Simulation summary

At the PBEsol level, TaBiO$_{4}$ [P-4m2] shows a cell volume per atom of 12.2 Å³/atom. In experiments on TaBiO4 (Pnna), the volume is 13.72 Å³/atom (diffraction). At the PBEsol level, GeSi2 [I41/amd] (at 1 GPa) shows a cell volume per atom of 20.6 Å³/atom. At the r²SCAN+rVV10 level, W$_{3}$Nb [P4/mmm] shows a cell volume per atom of 16.3 Å³/atom. At the r2SCAN level, CoTi$_{3}$Zr$_{3}$Se$_{2}$ [P-62m] shows a cell volume per atom of 17.3 Å³/atom. According to r²SCAN+rVV10, Zn$_{2}$K$_{4}$Rb$_{2}$O$_{5}$ [P4$_{2}$/mnm] has a cell volume per atom of 20.1 Å³/atom. At the r²SCAN+rVV10 level, PaRbSeS$_{2}$ [P4/mmm] shows a cell volume per atom of 30.0 Å³/atom. According to r²SCAN-L, rock-salt YSb [Fm-3m] has a cell volume per atom of 29.7 Å³/atom. As measured, it has a volume of 29.28 Å³/atom (diffraction). At the PET-OMat-S+D3(BJ) (machine-learned potential) level, Zr$_{5}$SSe$_{9}$ [P3m1] (-2% biaxial strain in the (0001) plane) shows a cell volume per atom of 23.4 Å³/atom.